Calculations on Sm3OsO7 [No. 63] with r2SCAN yield a mean atomic volume of 14 A^3/atom. In experiments on it, the volume is 13.45 Å³/atom (diffraction).